Simulation summary

Within r2SCAN+rVV10, Na2MnNpTe4 (space group P2/m) is found to have a formation energy of -0.99 eV/atom. La2Au4AlSi3 (space group P-4m2) was studied in r²SCAN, where its cell volume per atom equals 19.8 A^3/atom. La2YMgO (space group P4/mmm) was studied in r2SCAN+rVV10, where its Vzz at the Mg nucleus equals 0.40 ×10²¹ V/m², its η of the EFG at Mg equals 0.00, its magnitude of the Mg quadrupole coupling constant equals 1.94 MHz, its highest ν_NQR(Mg) equals 0.582 MHz, its Vzz at the O nucleus equals -0.41 ×10²¹ V/m² and its η of the EFG at O equals 0.00. LiZn2AlSe4 (space group I-42m) was studied in GGA-PBEsol, where its calculated bandgap equals 1.97 eV. Rb2CoSe2 (space group Ibam) was studied in r2SCAN+rVV10, where its average phonon frequency of the Rb atoms equals 75 cm^-1, its average phonon frequency of the Co atoms equals 165 cm^-1 and its average phonon frequency of the Se atoms equals 120 cm^-1. Within r²SCAN, Cu3Ag (space group I4/mmm) is found to have a density of states within about 0.2 eV of the Fermi energy of 0.282 states/eV per atom and a Fermi velocity averaged over the Fermi surface of 11.51 10⁵ m/s. Cs3Rb2ReO6 (space group C2/m) was studied in r²SCAN, where its formation energy equals -1.77 eV/atom. r-BN (space group R3m) was studied in r²SCAN, where its shear elastic modulus equals 93 GPa and its Young's modulus of elasticity equals 226 GPa. In the lab, BN (cubic, F-43m) shows a shear modulus of 409 GPa (isotropic average). In the lab, BN (hexagonal, P63/mmc) shows a Young's modulus of 85.495 GPa (ceramic, 298 K, hot-pressed, parallel to pressing). Au3Zn13 (space group Amm2) was studied in r²SCAN, where its unscreened Drude plasma energy equals 7.21 eV, its smallest principal value of unscreened ħω_p equals 7.05 eV, its lowest volume plasmon energy Ep equals 11.34 eV, its quasi-static Q_LSPR (−ε1/ε2) at 633 nm equals 2.2, its solar energy absorption of an opaque layer equals 14 % and its T_lum (film thickness 10 nm) equals 19 %. Fe3ZnSb8 (space group P2/m) was studied in r²SCAN, where its Vzz at the Zn nucleus equals 3.24 ×10²¹ V/m², its η of the EFG at Zn equals 0.34, its magnitude of the Zn quadrupole coupling constant equals 9.57 MHz and its highest ν_NQR(Zn) equals 2.81 MHz. BaZn3 (space group Pmmn) was studied in r²SCAN, where its interband ε2 at 0.5 eV equals 70, its interband ε2 at 0.75 eV equals 41, its interband ε2 at 1 eV equals 27, its interband ε2 at 1.25 eV equals 21, its interband ε2 at 1.5 eV equals 15 and its interband ε2 at 2 eV equals 11. Within HSE, Ag3Mg(AsO4)2 (space group P1) is found to have a maximum absolute local magnetic moment on Ag (atomic-sphere integration) of 0.50 Bohr magnetons and a maximum absolute local magnetic moment on O (atomic-sphere integration) of 0.12 Bohr magnetons. crystalline MoNi on a-HfSiO4, with 2 O/nm² at the interface was studied in r²SCAN (remark: a learned potential made the glass), where its electrode work function (WF) after interface cleavage equals 4.649 eV and its work of separation with slabs frozen at the interface geometry equals 1.610 J m-2. Pd5Ge (space group C2/m) was studied in r²SCAN, where its shear elastic modulus equals 39.4 GPa, its Young's modulus of elasticity equals 110 GPa, its Poisson's ratio ν equals 0.39, its volumetric mass density equals 11.2 g cm⁻³, its bulk modulus equals 171 GPa and its Ranganathan–Ostoja-Starzewski anisotropy index equals 4.3. The 155Gd Mössbauer spectrum of Gd2(CN2)3 (space group R-3c) was studied in r²SCAN, where its isomer shift δ at the Gd site referred to a source embedded in SmPd3 equals 0.49 mm/s, its Gd quadrupole coupling constant equals -0.30 mm/s, its Vzz at the Gd nucleus equals -0.69 ×10²¹ V/m² and its η of the EFG at Gd equals 0.00. C20H24Cl2N8Ru (space group I4) was studied in r2SCAN+rVV10, where its cell volume per atom equals 9.9 A^3/atom. Within Meep, on r2SCAN, Sc6CoRu5 (space group Immm) is found to have a contrast of the reticle's dense line/space pattern of 91.2 % and a mask ΔBF between two pitches of 13.8 nm. Ti3Cu4Si6 (space group I4/mmm) was studied in r²SCAN, where its average Bader volume per Ti atom equals 10.2 Å³, its average Bader volume per Cu atom equals 12.2 Å³ and its average Bader volume per Si atom equals 15.9 Å³. HfTi2MoN4 (space group P2/m) was studied in SOGGA (remark: doubtful: the cell and its end members may not have kept one structure), where its formation energy referenced to the R-3m phases of Ti3MoN4 and Hf3MoN4 equals 13.21 meV/atom. The (1 1 -1) surface of LuBiO3 (space group C2/c) (terminated by O over BiO, from the bulk band edges) was studied in HSE, where its CBM depth below vacuum equals 3.50 eV. Within r2SCAN+D4, alpha-Cr2O3 is found to have a formation energy of -2.51 eV/atom. Experiment gives it a formation enthalpy of -1139.7 kJ/mol, or -2.3624 eV/atom (298 K). Within HSE, K2ZnS2 (space group Ibam) is found to have a calculated lowest direct bandgap of 3.73 eV, a volumetric mass density of 2.59 g cm⁻³ and a ΔE vs. competing phases of -47 meV/atom. When K2ZnS2 (Ibam) is measured, the optical gap is 3.9 eV (powder, diffuse reflectance). C11H13ClN2O2 (space group P21) was studied in r2SCAN+rVV10, where its E above hull equals 155 meV/atom, its atomisation energy per atom equals 4.83 eV/atom and its volumetric mass density equals 1.46 g cm⁻³. Within r2SCAN+rVV10, ZnSb (space group Imm2) is found to have a L* (CIELAB colour) of 72, a colour parameter a* of 4, a b* of 5 and a chroma C* of 6.